First-principles data

CaPdAuGe2 (I-4m2) / r2SCAN meta-GGA (remark: metallic, and in good metals electrons carry most of the heat) / B/G ratio 3.39 / longitudinal sound velocity vL 3.92 km s⁻¹ / transverse elastic wave velocity vt 1.80 km s⁻¹ / vm 2.03 km s⁻¹ / Debye temperature (ΘD) 225 K / minimal lattice thermal conductivity (k_min) 0.58 W m-1 K-1
Sr11Mg2Si10 (C2/m), neutral Mg vacancy, Mg-rich / r2SCAN meta-GGA / formation energy E_f 1.58 eV
AlGa2N2P (No. 156), at p = 5 GPa / HSE06 hybrid DFT / density of electronic states g(E) within roughly 0.2 eV on either side of the Fermi level 0.034 states/eV per atom
Cu2Ni3Ge2 (No. 166) / r2SCAN meta-GGA / nearest-neighbour bond length d(Ni–Ge) 2.29 Å / nearest-neighbour bond length d(Ni–Cu) 2.52 Å
NASICON-type PbTi4P6O24 / r2SCAN meta-GGA / elastic stiffness C11 120 GPa / elastic stiffness C12 6.5 GPa / elastic stiffness C13 59.7 GPa / elastic stiffness C33 183 GPa / elastic stiffness C44 66.9 GPa / elastic stiffness C14 -10.4 GPa
(110)-oriented BiSr3N surface (No. 221), a half layer of Sr termination above SrBiN, from the bulk band edges / HSE06 hybrid DFT (remark: The ionisation energy lies outside the usual range, so it may be wrong) / surface ionization potential 1.76 eV
Au4AgPd5 (No. 123) / r2SCAN meta-GGA / mean atomic volume 16.1 Å³ per atom
Al5CuS8 thiospinel / HSE06 hybrid DFT / high-frequency dielectric constant 5.87 / real part of the refractive index 2.42 / optical birefringence 0.000 / reflectivity below the band gap 0.173 / optical polarizability 36.5 Å³ per formula unit
BeZn3O4 (No. 121), 300 K / r2SCAN meta-GGA / 100 × F_cubic/F_harmonic at classical thermal displacements 19 / percent of heat-carrying phonon scattering due to four-phonon processes 6 / off-diagonal contribution to lattice thermal conductivity in percent 1
Hf3C2F (P-3m1) / HSE06 hybrid DFT (remark: without LO-TO splitting) / highest phonon wavenumber at q = 0 (without LO–TO splitting) 640 1/cm
AgNiGaF6 (P-31c), at 300 K / r2SCAN+U / v_median of heat carriers along the axis of largest κ 1.5 km s⁻¹ / median τph (heat carriers, highest-κ direction) 4.1 ps
ZrTi3Co2 (Cmcm) / r2SCAN meta-GGA / mean atomic volume 15.6 Å³ per atom
CaSb2SnO6 (R3), +1.5% shear strain between [1-100] and [0001] / r2SCANh / calculated minimum direct band gap 4.302 eV
Sc3Y2 (No. 139) / r2SCAN meta-GGA / mean atomic volume 28.7 Å³ per atom
Ga5Ir4Ni (No. 123) / r2SCAN meta-GGA / Drude plasma frequency 4.04 eV / r.m.s. Fermi speed 4.77 ×10⁵ m/s / interconnect figure of merit ρλ 17.5 ×10⁻¹⁶ Ω m² / min. plasma freq. 3.69 eV / Drude plasma energy (maximum over directions) 4.20 eV / product of resistivity and electron mean free path along the most favourable axis 16.3 ×10⁻¹⁶ Ω m²
GaAu2Te3 (No. 9) / DFT (PBEsol) / lattice parameter a 7.566 Å / unit-cell parameter b 13.14 Å / unit-cell edge length c 7.513 Å / ρ_calc 7.980 g/cm^3 / mean nearest-neighbor separation 2.653 Å / β (conventional cell) 109.4 degrees
Bi6AuPt (No. 148) / r2SCAN+rVV10 / E_f -0.04 eV atom⁻¹
LaInOSe2 (P4/nmm), electrons / r2SCAN + spin-orbit coupling (remark: The undoped crystal's own electrons and holes change the coefficient by 10 μV/K or more up to 10¹⁸ per cm³ at 900 K, and the second set's often at heavier doping and lower temperature too. Those values hang on the gap, and on giving electrons and holes the same relaxation time. r2SCAN usually makes a gap too narrow. HSE06 gives these bands a gap of 1.59 eV) / Seebeck coefficient (1e+18 cm⁻³ doping, 300 K) -514 μV/K / Seebeck coefficient (1e+19 cm⁻³ doping, 300 K) -316 μV/K / Seebeck coefficient (1e+20 cm⁻³ doping, 300 K) -127 μV/K / Seebeck coefficient (1e+21 cm⁻³ doping, 300 K) -56 μV/K
PuSrLiO5 (No. 15) / r2SCAN shifted to the HSE06 gap / direct-transition absorption onset at α = 1 × 10⁴ cm⁻¹ 3.37 eV / calculated energy difference ΔE (absorption onset minus band gap) 0.22 eV / direct-transition absorption onset at α = 10 × 10⁴ cm⁻¹ 3.56 eV / direct optical absorption coefficient α at λ = 589 nm 0.00 per μm / ideal solar cell efficiency η (thickness L = 0.5 μm, direct absorption) 1.9 %
Al3Co4Si (No. 146) / r2SCAN meta-GGA / E_f -0.40 eV atom⁻¹
La4SeS3 (No. 65) / r2SCAN+rVV10 / partial DOS of La 5d states at EF per eV and La atom 0.77 / partial DOS of La 4f states at EF per eV and La atom 0.19 / partial DOS of Se 4p states at EF per eV and Se atom 0.065 / partial DOS of S 3p states at EF per eV and S atom 0.057
GaAgSe2 (No. 115), under uniaxial strain of +1.6% in the [110] direction / r2SCAN meta-GGA / softest optical mode frequency at q = 0 (negative if unstable) 39.39 1/cm / lattice thermal conductivity at room temperature, averaged over x, y and z 1.595 W m-1 K-1 / κL (⊥ c, 300 K) 1.868 W m-1 K-1 / κL along the c axis at room temperature 1.047 W m-1 K-1 / average κL at room temperature (isotopically pure) 1.605 W m-1 K-1; vs expt.: unstrained GaAgSe2 (I-42d): thermal conductivity 1.2 W/(m K) (295 K), thermal conductivity 1.1 W/(m K) (single crystal, in the basal plane), thermal conductivity 1 W/(m K) (single crystal, along c)
WBa3O6 (No. 1) / r2SCAN meta-GGA / conduction-band effective mass at 4° from [10−1] 1.7 m_0 / electron effective mass at 19° from the normal to the ac plane 2.5 m_0 / conduction-band effective mass at 11° from [111] 6.1 m_0
Ge2Sn2SeTe3 (P4mm) / HSE06 hybrid DFT / calculated energy gap 0.59 eV